crystal; symmetry; system; theory; result; experiment
zinc-blende InSb; F-43m; -; PBEsol; "α_V/3 (300 K) 5.142 10⁻⁶/K; macroscopic Grüneisen parameter at room temperature 0.569; Cp (300 K) 48.50 J/(mol K); standard entropy at 298.15 K 88.94 J/(mol K)"; linear thermal expansion coefficient = 4.9 10⁻⁶/K (zincblende, 300 K), Grüneisen parameter = 0.8, heat capacity = 49.6 J/(mol K) (300 K, listed as cv), standard entropy = 87.2 J/(mol K) (298 K)
YPd2In; Fm-3m; -; PBEsol; "frequency of the lowest Γ-point optical mode (negative values denote imaginary frequencies) 81.01 cm-1; α_V/3 (300 K) 15.31 10⁻⁶/K; macroscopic Grüneisen parameter at room temperature 2.502; Cp (300 K) 102.00 J/(mol K); standard entropy at 298.15 K 174.96 J/(mol K)"; -
BiPaO4; I41/amd; -; r2SCAN, harmonic, at constant volume; C_V(298 K) from r2SCAN harmonic phonons 125.4 J/(mol K); -
AgAl; P63/mmc; -; PBEsol; standard entropy at 298.15 K 71.26 J/(mol K); -
Ga2AlP2N; I-4m2; -; PBEsol; "frequency of the lowest Γ-point optical mode (negative values denote imaginary frequencies) 108.6 cm-1; α_V/3 (300 K) 4.994 10⁻⁶/K; macroscopic Grüneisen parameter at room temperature 0.776; Cp (300 K) 124.38 J/(mol K); standard entropy at 298.15 K 135.18 J/(mol K)"; -
PbF2; Fm-3m; at 20 GPa; PBEsol; "frequency of the lowest Γ-point optical mode (negative values denote imaginary frequencies) 205.0 cm-1; α_V/3 (300 K) 4.273 10⁻⁶/K; macroscopic Grüneisen parameter at room temperature 0.803; Cp (300 K) 67.89 J/(mol K); standard entropy at 298.15 K 92.04 J/(mol K)"; "PbF2 (Fm-3m) at ambient pressure: linear thermal expansion coefficient = 28.5 10⁻⁶/K (300 K); PbF2 (beta, Fm-3m) at ambient pressure: standard entropy = 114.43 J/(mol K); PbF2 (fluorite, Fm-3m) at ambient pressure: Grüneisen parameter = 0.8 (low-temperature limit); PbF2 (β, Fm-3m) at ambient pressure: heat capacity = 17.75 cal/(mol K) (298 K)"
RbKNaSb; F-43m; element: Na; PBEsol, harmonic, at constant volume; isochoric heat capacity at T = 298 K from harmonic lattice dynamics (DFT-PBEsol) 98.0 J/(mol K); -
Cs2AgTaSe4; Imm2; -; PET-MAD, harmonic, at constant volume, on a structure that the potential relaxed and DFT didn't; MLIP harmonic C_V(298 K) 192.8 J/(mol K); -
LiI; Fm-3m; -; PBEsol; "α_V/3 (300 K) 46.43 10⁻⁶/K; macroscopic Grüneisen parameter at room temperature 2.047; Cp (300 K) 51.90 J/(mol K); standard entropy at 298.15 K 82.88 J/(mol K)"; linear thermal expansion coefficient = 59 10⁻⁶/K (295 K, compiled room-temperature measurements), Grüneisen parameter = 2.22 (298.15 K, thermodynamic), heat capacity = 51 J/(mol K) (298.15 K, evaluated compilation), standard entropy = 86.7 J/(mol K) (cubic, 298 K)
BaScGeH; P-6m2; -; PBEsol; standard entropy at 298.15 K 118.96 J/(mol K); -
Na24BeTe7F12; Amm2; -; r2SCAN, quasi-harmonic to first order, at constant pressure, with the electrons' part, if any; r2SCAN isobaric heat capacity at room temperature 1060 J/(mol K); -
Li2FeIO6; R-3; -; PBEsol, harmonic; "upper bound over lower bound of the lowest phononic bandgap from DFT-PBEsol (taken as 1 without a gap) 1.08; zero-point vibrational energy calculated with PBEsol 66.2 meV atom⁻¹; vibrational entropy at 298 K (PBEsol) 180 J/(mol K); isochoric heat capacity at T = 298 K from harmonic lattice dynamics (DFT-PBEsol) 192 J/(mol K)"; -
CaRhH3; Pm-3m; element: Rh; r2SCAN, harmonic, at constant volume; C_V(298 K) from r2SCAN harmonic phonons 67.0 J/(mol K); -
NaBaSb; P-62m; -; r2SCAN, harmonic; "high-to-low edge ratio of the lowest-lying vibrational band gap at the r2SCAN level (1 if no gap opens) 1; zero-point energy (r2SCAN) 18.7 meV atom⁻¹; S_vib(298 K, r2SCAN) 135.9 J/(mol K)"; -
Ca4PtO6; R-3c; element: Ca; r2SCAN, harmonic; "high-to-low edge ratio of the lowest-lying vibrational band gap at the r2SCAN level (1 if no gap opens) 1.07; zero-point energy (r2SCAN) 58.7 meV atom⁻¹; S_vib(298 K, r2SCAN) 227 J/(mol K); r2SCAN Ca-projected mean phonon frequency ⟨ω⟩ 220 cm-1; mean force constant of Ca (r2SCAN) 131 N/m; RMS displacement of Ca along one axis at 0 K (r2SCAN) 0.0472 angstrom"; -
Sn3PbTe4; Pm-3m; -; PET-OMAD-S (machine-learned potential); "α_V/3 (300 K) 21.99 10⁻⁶/K; macroscopic Grüneisen parameter at room temperature 2.141; Cp (300 K) 205.44 J/(mol K); standard entropy at 298.15 K 414.80 J/(mol K)"; -